monoclinic hafnium dioxide, complex formed by indium incorporated on the hafnium sublattice and lutetium incorporated on the hafnium sublattice
functional: HSE06
M_tot (q = -2): 0 μB

ordered Rb0.5Na0.5TaO3 (No. 123)
functional: r²SCAN+rVV10
net spin moment: 0.00 μB/atom

Al–Ba–Si–Sr–O–N glass (23 at.% Al, 10.6 at.% Ba, 6.8 at.% Si, 2.1 at.% Sr, 50.5 at.% O and 6.9 at.% N)
functional: r²SCAN+rVV10
remark: a learned potential made the glass
harmonic heat capacity at 100 K: 0.211 kJ/(kg K)
harmonic heat capacity at 150 K: 0.310 kJ/(kg K)
harmonic heat capacity at 200 K: 0.391 kJ/(kg K)
harmonic heat capacity at 250 K: 0.457 kJ/(kg K)
harmonic heat capacity at 300 K: 0.510 kJ/(kg K)
harmonic heat capacity at 400 K: 0.583 kJ/(kg K)

BaAu2SiSe3S (No. 1)
functional: HSE06+SOC
ratio of electrical conductivity to relaxation time along the highest-conductivity axis at 900 K without doping: 0.00072 ×10¹⁸ per Ω m s
undoped σ/τ along the second-best conducting axis at 900 K: 0.00051 ×10¹⁸ per Ω m s
undoped electrical conductivity normalised by relaxation time τ (third principal axis, 900 K): 0.00049 ×10¹⁸ per Ω m s

titanium diarsenide (TiAs2) (No. 140)
functional: r2SCAN
wavelength of the dip in R(λ): 420 nm
reflectivity at the bottom of the spectral dip: 44 %

Tl3SbS3 (R3m)
functional: r²SCAN+rVV10
V_zz(Tl): -11.6 ×10²¹ V/m²
(V_xx − V_yy)/V_zz at the Tl site: 0.26
V_zz(Sb): -25.0 ×10²¹ V/m²
(V_xx − V_yy)/V_zz at the Sb site: 0.00
abs(C_Q) for Sb: 329 MHz
highest NQR transition frequency for Sb: 98.6 MHz

Mg6Ni (P-1), (1-20) surface, no spin
functional: r2SCAN
electron work function: 3.82 eV

C14H16N2S2 (No. 14)
functional: r²SCAN+rVV10
abs(C_Q) for S: 26.7 MHz
highest NQR transition frequency for S: 13.7 MHz

Ba2MgSeO6 (No. 225), holes
functional: r²SCAN+SOC
maximum power factor per unit relaxation time (PF/τ) at 300 K: 34 ×10¹⁰ W/(m K² s)
maximum power factor per unit relaxation time (PF/τ) at 600 K: 56 ×10¹⁰ W/(m K² s)
maximum power factor per unit relaxation time (PF/τ) at 900 K: 64 ×10¹⁰ W/(m K² s)

ordered Al0.75In0.25PS3Se (No. 1)
functional: LDA
calculated electronic band gap: 1.94 eV

BaAg2RuF8 (P2/m)
functional: r2SCAN
ΔE to next VB (same spin): 0.32 eV

Pnma BaSi2O5(100) on P-3m1 Sm2O2S(0001)
functional: r²SCAN+rVV10
work per unit area to separate the interface into two free surfaces: 0.352 J/m2
shortest nearest-neighbour distance across the interface: 2.62 Å
interface dipole: -1.10 eV

ZnRhF5 (C2/c), O on F's site, site 4e at 0 0.12 0.25, in the growth that favours it most
functional: r²SCAN with HSE06 band edges
remark: further charges may be stable
formation energy for E_F in the middle of the band gap: -0.08 eV

gamma-manganese dioxide (No. 12), calculated at 600 K
functional: r²SCAN+U
median free path of the heat carriers: 34 nm
thermal-conductivity-weighted median phonon group velocity: 4.4 km s⁻¹
median τ of heat-carrying phonons: 7.2 ps

Sc4Ga3N7 (No. 71)
functional: PET-OMat-S+D3(BJ) (machine-learned potential)
remark: without LO-TO splitting
ω_max(Γ): 675 cm⁻¹

Zr2TaMo3 (P2/m)
functional: HSE06
remark: doubtful: it includes the strain energy of another functional's geometry
E_form: 0.12 eV/atom

Ge4CuSSe4 (No. 160)
functional: PBEsol
density ρ: 5.562 g/cm³
⟨d_NN⟩: 2.534 Å
cell parameter a: 3.791 Å
lattice constant c: 50.52 Å
⟨d_NN⟩ (Cu site, 3-fold coordination): 2.201 Å

Bi3Ga5O12 (No. 230), tin incorporated on the bismuth sublattice, at the chemical potential limit most favorable to the defect
functional: r²SCAN with HSE06 band edges
formation energy for E_F in the middle of the band gap: 1.84 eV

monolayer gallium(II) sulfide contacted by Nb2CS2
functional: r²SCAN+rVV10 with HSE06 band edges
remark: this method failed a lab check: a barrier's change between two contacts, against spectra
Schottky barrier height for electrons: 1.97 eV
Schottky barrier height for holes: 1.31 eV

Hf–Al–Mg–O glass (23.8 at.% Hf, 8.3 at.% Al, 4 at.% Mg and 64 at.% O)
functional: r²SCAN+rVV10
remark: a learned potential made the glass; this method failed its lab check; its conductivities tend to be low
Allen-Feldman thermal conductivity at 300 K: 0.871 W/(m·K)
thermal diffusivity α at 300 K: 0.336 mm²/s

RbSF5 (No. 62)
functional: HSE06
calculated electronic band gap: 6.56 eV

SrPtZn2 (No. 62)
functional: r2SCAN
elastic stiffness constant C11: 121 GPa
elastic stiffness constant C12: 59.3 GPa
elastic stiffness constant C13: 59.8 GPa
elastic stiffness constant C22: 117 GPa
elastic stiffness constant C23: 70.1 GPa
elastic stiffness constant C33: 96.3 GPa

potassium bismuth tungstate (KBiW2O8) (No. 15)
functional: r2SCAN
phonon free energy F_ph(50 K): 64 meV atom⁻¹
phonon free energy F_ph(100 K): 61 meV atom⁻¹
phonon free energy F_ph(200 K): 48 meV atom⁻¹
phonon free energy F_ph(298 K): 28 meV atom⁻¹
phonon free energy F_ph(600 K): -71 meV atom⁻¹
phonon free energy F_ph(1000 K): -258 meV atom⁻¹

BaMgSi (Pnma), electrons
functional: HSE06+SOC
thermoelectric power at 600 K and a carrier density of 1e+18 cm⁻³: -30 uV/K
thermoelectric power at 600 K and a carrier density of 1e+19 cm⁻³: -309 uV/K
thermoelectric power at 600 K and a carrier density of 1e+20 cm⁻³: -174 uV/K
thermoelectric power at 600 K and a carrier density of 1e+21 cm⁻³: -69 uV/K

TaRuPtPd (Pmmm), neutral O interstitial, 32-atom cell, from the pure elements
functional: BEEF-vdW
remark: doubtful: it includes the strain energy of another functional's geometry
defect formation enthalpy ΔH_f: 0.80 eV

film of zinc telluride (110) on barium germanate (001)
functional: r²SCAN+rVV10
work per unit area to separate the interface into two free surfaces: 0.390 J/m2
shortest nearest-neighbour distance across the interface: 1.98 Å
interface dipole: 1.57 eV

Zr5Pd9P7 (Amm2)
functional: r2SCAN
elastic stiffness constant C11: 217 GPa
elastic stiffness constant C12: 133 GPa
elastic stiffness constant C13: 133 GPa
elastic stiffness constant C22: 218 GPa
elastic stiffness constant C23: 116 GPa
elastic stiffness constant C33: 216 GPa

TlBaPaS4 (No. 107)
functional: r²SCAN+rVV10
electron density-of-states effective mass: 5.9 m_e
300 K effective density of conduction-band states N_C: 3.6e+20 cm⁻³
gap to the next-higher conduction band: 0.00 eV
hole effective mass m_h*: 1.0 m_e
DOS effective mass m*_DOS (holes): 1.7 m_e
N_v at 300 K: 5.5e+19 cm⁻³

BaMnS3 (Pnma)
functional: HSE06
calculated minimum vertical gap between the valence and conduction bands: 1.05 eV

melilite-type Y2Be2GeO7, (1 0 1) facet, Y-terminated, with O beneath
functional: r2SCAN
surface relaxation Δz of the outer Y atoms (relative to the slab center, outward positive): -0.24 Å

B4 zinc(II) oxide, under biaxial strain of -0.75% in the (10-10) plane
functional: PBEsol
lowest zone-center optical phonon frequency (negative if imaginary): 87.00 cm⁻¹
Tr(κ_L)/3 at 300 K: 45.64 W/(m·K)
κ_L perpendicular to c at 300 K: 43.71 W/(m·K)
lattice contribution to the c-axis thermal conductivity at 300 K: 49.51 W/(m·K)
isotropic average of the lattice thermal conductivity tensor at 300 K in the absence of isotopic disorder: 50.56 W/(m·K)
measured: unstrained ZnO (P63mc): thermal conductivity = 60 W/(m K) (300 K), thermal conductivity = 54 W/(m K) (single crystal, along c, 300 K); unstrained ZnO (wurtzite, P63mc): thermal conductivity = 60 W/(m K) (in the basal plane)

monoclinic arsenic(III) selenide, fluorine incorporated on the selenium sublattice, crystallographic site 4e, x/a = 0.13, y/b = 0.62, z/c = 0.6
functional: HSE06
no-phonon line energy for hole trapping by the defect in charge state 0: 1.06 eV
relaxation energy E_rel (hole capture, initial charge 0): 0.57 eV
⟨ħω⟩ (h⁺ capture, initial q = 0): 17 meV
lower bound on the Huang–Rhys factor S for hole capture in charge state 0: 34.1
classical hole capture barrier (q = 0): 0.11 eV
PL peak position for radiative hole capture by the 0 charge state: 0.49 eV